HSE06+D3(BJ) gives HfSnS4 (space group P-3m1) (+1.5% biaxial strain in the (0001) plane) a calculated energy gap of 1.88 eV. r2SCAN gives CsKLi₂ZrTe₄ (space group P2, monoclinic) a calculated energy gap of 2.03 eV. HSE06 gives the calcium rhenium fluoride CaReF₆ (space group R3̄, rhombohedral) a calculated energy gap of 4.25 eV. DD-RSH-CAM predicts that the magnesium lanthanum oxide MgLa₂O₄ (space group Imma, orthorhombic) (with the lattice vectors of MgY₂O₄) has a calculated energy gap of 4.88 eV. HISS gives Ga₆P₅As (space group P31m, trigonal) a calculated energy gap of 2.34 eV. HSE06 gives half-Heusler TiNiSi a calculated energy gap of 1.03 eV. PBEsol gives RuAl2 (space group Fm-3m) a calculated energy gap of 0.00 eV. Measurements on RuAl2 (Fddd) find a band gap of 0.3 eV (polycrystal, 95% dense, Arrhenius fit of resistivity above 500 K). r2SCAN gives Ag₃RuCl₂F₆ (space group C2/m, monoclinic) a calculated energy gap of 0.43 eV. r2SCAN gives HoMoO₄Cl (space group C2/m, monoclinic) (remark: 4f levels left out) a calculated energy gap of 2.93 eV. r²SCAN+rVV10 gives C₂₆H₁₀N₄S₄ (space group P1̄, triclinic) a calculated energy gap of 0.54 eV. r2SCAN predicts that the scandium titanium aluminum nitride Sc₂TiAlN (space group P4/mmm, tetragonal) has a calculated energy gap of 0.00 eV. HSE06 gives YBiO3 (space group C2/c) a calculated energy gap of 4.23 eV. Experiment gives YBiO3 (defective fluorite-type cubic, Fm-3m) a smallest direct gap of 3.6 eV (film, spectroscopic ellipsometry and optical transmission).